Simulation summary

compound  space group  case  method  remark  result  measured
LaYO₃  P3m1, No. 156  -  DFT (PBE)  -  static dielectric constant κ 24.2  LaYO3 (Pnma): static permittivity 29 (film, La2O3 and Y2O3 combined 1:1)
Ba₂ZrSnO₆  P4/mmm, No. 123  -  r2SCAN meta-GGA  doubtful: it includes the strain energy of another functional's geometry  formation energy from the elements -3.11 eV per atom  -
B1 SrTe  -  (111)-plane biaxial strain: +3.6%  HSE06@PBE  -  computed E_g 2.26 eV  unstrained SrTe (Fm-3m): smallest direct gap 3.6 eV (optical spectroscopy)
TiS₂  P3̄m1, No. 164  freestanding sheet, layer count 1  PBE+D3(BJ)  -  cleaving energy 0.53 J/m²  -
LaNiPt₄  P6̄m2, No. 187  -  r2SCAN meta-GGA  -  calculated density 15.17 g/cm³; E_compound − E_competing phases 22 meV atom⁻¹; atomization energy per atom 5.97 eV per atom; DOS at E_F 0.69 per eV per atom  -
Ba₂MgB₆O₁₂  R3̄, No. 148  -  r2SCAN+rVV10  -  formation energy from the elements -2.91 eV per atom  -
SnNbCl₇  Cm, No. 8  -  r2SCAN+rVV10  -  formation energy from the elements -1.42 eV per atom  -
ZnFe₂O₄  R3m, No. 160  -  DFT (PBE)  -  calculated density 5.27 g/cm³; E_compound − E_competing phases 62 meV atom⁻¹; atomization energy per atom 4.60 eV per atom  ZnFe2O4 (spinel, Fd-3m): density 5.4 g/cm³ (X-ray density)
RbMgAlF₆  P4mm, No. 99  -  HSE06 hybrid DFT  -  total magnetic moment per atom 0.00 μB/atom  -
Ti4FeSi3  I4/mcm  double counting: fixed, kelvin: 600  PBEsol+DMFT at 600 K with a fixed double counting, paramagnetic  -  E_g (DMFT, paramagnetic) 0.0 eV; DMFT quasiparticle mass enhancement m*/m_b 2.2; Sommerfeld coefficient γ per formula unit from DMFT 70.3 mJ/(mol K²); largest PM-state long-lived site magnetic moment along one axis calculated with DMFT 1.1 Bohr magnetons; maximum root-mean-square z component of the instantaneous local moment in DMFT 2.03 Bohr magnetons  -
rock-salt LaS  Fm3̄m, No. 225  +3% (001) biaxial strain, out-of-plane dimension fixed  DFT (PBEsol)  -  phonon-limited basal-plane resistivity at 300 K 18.95 micro-ohm cm; c-axis electron-phonon resistivity at 300 K 15.42 micro-ohm cm; λ_e-ph 0.400; electron mean free path at 300 K 6.875 nm  unstrained LaS (NaCl type, Fm-3m): resistivity 30 μΩ cm; unstrained LaS (cubic, Fm-3m): resistivity 25 μΩ cm
wurtzite ZnS  P63mc  -  DFT (PBEsol)  -  a 3.781 Å; c lattice constant 6.206 Å; calculated density 4.212 g/cm³; nearest-neighbor distance averaged over all atoms 2.318 Å; minimum first-shell distance around S 2.318 Å; first-shell S bond distance (max.) 2.322 Å  a = 3.84, c = 6.28 Å (wurtzite), density 4.09 g/cm³ (wurtzite 2H, X-ray density)